At the r2SCAN level, Nb2Fe3Rh [P63/mmc] shows an electric field gradient Vzz at Rh of 1.47 ×10²¹ V/m² and an asymmetry parameter of the electric field gradient at Rh of 0.00.

At the PBEsol level, the CrB-type ZrSi (010) surface shows a surface energy σ of 2.25 J/m2.

According to r2SCAN, LiLa2CoO6 [R-3] has an energy above the convex hull of competing phases of -9 meV atom⁻¹.

According to r2SCAN+rVV10, the Heusler Co2MnSi (110) surface has a surface energy σ of 2.74 J/m2.

At the r2SCAN level, Au3CuSn3 [R-3] shows a density of states N(E) averaged over approximately EF ± 0.4 eV of 0.327 states/eV per atom.

According to PET-OMat-S (machine-learned potential), alpha-ZnP2 has an atomic volume of 20.2 Å^3/atom. In experiments on it, the volume is 19.82 Å³/atom (diffraction).

At the r2SCAN on a learned potential's paths level, La diffusion via vacancies in hexagonal La2O3 (ion charge: 3, path: the easiest) shows an activation barrier for hopping of 2.13 eV.

At the MACE-MPA-0 (machine-learned potential) level, TaW5Mo [Fmm2] (-3% biaxial strain in the (001) plane) shows an atomic volume of 15.8 Å^3/atom.